Simulation summary

Task: estimate the HSE06 result for Y3S2 (R-3m).
Answer: calculated electronic band gap 0.00 eV

Q: What does HSE06 give for K2Bi8Se13 (C2/m)?
A: The calculated electronic band gap is 1.30 eV.
Measurements on K2Bi8Se13 (β, P21/m) find an optical gap of 0.54 eV (approximate value, optical).

Task: estimate the SCAN+rVV10 result for NaCdP (F4̄3m) (with the lattice vectors of NaCdAs).
Answer: calculated electronic band gap 0.24 eV

Q: What does r2SCAN+rVV10 give for C₈H₄IMnO₃ (P2₁2₁2₁)?
A: The calculated electronic band gap is 3.76 eV.

Task: estimate the HSE06 result for Na2ScMoO4 (P2/m).
Answer: calculated electronic band gap 3.25 eV

Task: estimate the HSE06 result for ZrTiAg (I4mm) (+2% axial strain along [100] at fixed cross-section).
Answer: calculated electronic band gap 0.00 eV

Task: estimate the HSE06 result for Ni₂InGeO₆ (P1).
Answer: calculated electronic band gap 2.06 eV

Task: estimate the HLE17 result for CoNiCuAl₂ (P3m1) (under an applied pressure of 3 GPa).
Answer: calculated electronic band gap 0.00 eV

Q: What does HSE06 give for Pr₇BBr₁₂ (R3̄) (remark: 4f levels left out)?
A: The calculated electronic band gap is 0.00 eV.

Q: What does HSE06 give for Na3LiSb2S6 (C2/m)?
A: The calculated electronic band gap is 0.00 eV.

Q: What does r²SCAN give for YAgSi (P6̄2m)?
A: The calculated electronic band gap is 0.00 eV.

Task: estimate the HSE06 result for copper germanate (CuGeO₃) (Pbam).
Answer: calculated electronic band gap 4.02 eV
Experimentally, CuGeO3 (Pmma) has an optical gap of 3.5 eV (roughly, at an unstated temperature, from the absorption edge).

Q: What does HSE06 give for Cs₃In₂I₇ (I4/mmm)?
A: The calculated electronic band gap is 0.00 eV.

Q: What does r²SCAN give for ScRh₂Al (Fm3̄m)?
A: The calculated electronic band gap is 0.00 eV.

Q: What does r2SCAN+D3(BJ)-ATM+SOC give for a (101̄1) slab of Ta₇Rh₆ (R3̄m) (slab thickness = 13.3 Å)?
A: The calculated electronic band gap is 0.00 eV.

Q: What does r²SCAN give for TiTaAl (Pnma)?
A: The calculated electronic band gap is 0.00 eV.

Q: What does r2SCAN+rVV10 give for C₁₆H₁₆N₄O₄ (P1̄)?
A: The calculated electronic band gap is 2.85 eV.

Q: What does HSE06 give for Sr₂MgCl₆ (P2₁/c)?
A: The calculated electronic band gap is 6.97 eV.

Task: estimate the r2SCAN+rVV10 result for CdIn₂SnAs₄ (I4̄2m).
Answer: calculated electronic band gap 0.00 eV

Task: estimate the r²SCAN result for Ti₂Se (Pnnm).
Answer: calculated electronic band gap 0.00 eV

Task: estimate the r²SCAN result for Ni₃Bi₄ (C2/m).
Answer: calculated electronic band gap 0.00 eV

Task: estimate the HSE06 result for monoammine yttrium borohydride (Y(NH₃)(BH₄)₃) (Cmc2₁).
Answer: calculated electronic band gap 5.94 eV

Task: estimate the r2SCAN+U result for CuGaCrO₄ (C222₁).
Answer: calculated electronic band gap 1.74 eV

Q: What does HSE12s give for Zr₃CN₂ (Immm)?
A: The calculated electronic band gap is 0.00 eV.

Task: estimate the HSE06 result for SnSi4Ge5 (Imm2).
Answer: calculated electronic band gap 0.76 eV

Task: estimate the HSE06 result for Sc₂Se₅O₁₃ (P1̄).
Answer: calculated electronic band gap 4.50 eV

Task: estimate the HSE06 result for ordered ZnBeSe₁.₅S₀.₅ (C2).
Answer: calculated electronic band gap 3.58 eV

Task: estimate the HSE06 result for BaTa₂As₂O₁₁ (R3̄m) (+2.4% equibiaxial strain in (112̄0), other strain components zero).
Answer: calculated electronic band gap 4.29 eV

Q: What does r2SCAN50+SOC give for rhombohedral LaAlO3 (R-3c) (+2.4% uniaxial strain along [1-100], other dimensions held)?
A: The calculated electronic band gap is 8.38 eV.
When unstrained LaAlO3 (R-3c) is measured, the band gap is 5.6 eV (single crystal, optical measurement).

Task: estimate the vdW-DF3-opt2 result for KNbS₃ (Pm3̄m).
Answer: calculated electronic band gap 0.00 eV

Task: estimate the MS2 result for MgHfO3 (P4mm).
Answer: calculated electronic band gap 2.29 eV

Task: estimate the SCAN0 result for CdHfF₆ (P3).
Answer: calculated electronic band gap 6.96 eV